Computed values

compound  symmetry  case  method  remark  result  experiment
Nb2V3Mn  P63/mmc  -  r2SCAN+SOC  -  μ_orb of V (spins ∥ c) -0.005 μ_B; m_L(V) with spins along the a direction -0.009 μ_B  -
orthorhombic Ca2Sn  -  -  HSE06+SOC  -  intrinsic Seebeck coefficient along the c axis at 600 K -227 μV/K; intrinsic Seebeck coefficient along the c axis at 900 K -177 μV/K  -
Al1 Fe8  I4/mmm  -  r2SCAN+DMFT at 600 K with a fixed double counting, paramagnetic  -  DMFT spectral gap in the paramagnetic state 0.0 eV; largest single-axis instantaneous local moment from dynamical mean-field theory 2.41 μ_B; largest long-time local moment (z component, paramagnetic DMFT) 1.92 μ_B  -
Cu1 In5 S4 Se4  P-42m  -  HSE06+SOC  -  intrinsic σ/τ along the a axis at 900 K 0.0030 ×10¹⁸ per Ω m s; intrinsic electrical conductivity in the c direction divided by the relaxation time at 900 K 0.0026 ×10¹⁸ per Ω m s  -
R-3m AgInO2(01-12)/F-43m InSb(100) interface  -  -  r2SCAN+rVV10  -  interfacial work of separation 0.87 J/m^2; shortest interatomic distance across the interface 2.15 Å; interface dipole potential 0.17 eV  -
coesite (SiO2)  C2/c  +0.8% biaxial strain in the (010) plane  DSH  -  calculated minimum vertical band gap 10.22 eV  unstrained SiO2 (P42/mnm): optical gap = 8.75 eV (single crystal, 290 K, optical absorption threshold)
Au2 Sn1 Sr1 Zn1  I-4m2  -  r2SCAN meta-GGA  -  cell parameter a 4.471 Å; lattice constant c 11.63 Å; theoretical density 9.507 g/cc; mean NN distance 2.858 Å  -
Mn1 Zr3  P4/mmm  -  r2SCAN meta-GGA  -  unscreened free-carrier plasma energy ħω_p 3.68 eV; minimum Drude plasma frequency over polarization directions 2.63 eV; lowest bulk plasmon energy 16.27 eV; Q_LSP (−ε′/ε″) at 633 nm 0.38; total solar absorptance of an opaque surface 37 %; visible light transmittance of a 10 nm film 26 %  -
Cs2 Ir1 O6 Pd1  P-3m1  neutral v_O defect, 30-atom cell  r2SCAN meta-GGA  not the ground state  calculated energy gap between occupied and unoccupied states 0.145 eV  -
C1 Hf1 Lu1 N1  R3m  -  r2SCAN meta-GGA  -  volume per atom 12.9 Å³/atom  -
La1 Rh3  P6_3/mmc  -  r2SCAN meta-GGA  -  La 5d PDOS at E_F (states/eV/La atom) 0.31; La 4f PDOS at E_F (states/eV/La atom) 0.053; Rh 4d PDOS at E_F (states/eV/Rh atom) 0.91  -
Cu4 Ga2 Sc1 Zr1  P-6m2  -  r2SCAN meta-GGA  -  mean atoms-in-molecules (AIM) basin volume for Sc 11.2 Å³; mean atoms-in-molecules (AIM) basin volume for Zr 14.0 Å³; mean atoms-in-molecules (AIM) basin volume for Cu 15.5 Å³; mean atoms-in-molecules (AIM) basin volume for Ga 16.8 Å³  -
Mg2Zn2SnPbO8  C2/m  -  r2SCAN meta-GGA  -  Pb-site bond length averaged over the 6 nearest neighbours 2.169 Å  -
Co4 Ge3 La2 P1  P4mm  -  r2SCAN meta-GGA  -  mean Bader charge on lanthanum atoms 1.54 e; mean Bader charge on cobalt atoms -0.17 e; mean Bader charge on germanium atoms -0.49 e; mean Bader charge on phosphorus atoms -0.91 e  -
C16H12FeN8  C2/c  -  r2SCAN+rVV10  -  ΔE_hull 237 meV per atom; energy of cohesion 5.20 eV/atom; theoretical density 1.60 g/cc  -
Au2 Ga1 Zr1  Fm-3m  (1 1 0) face, 7.0 Å film  HSE06 hybrid DFT  -  electron work function 4.37 eV  -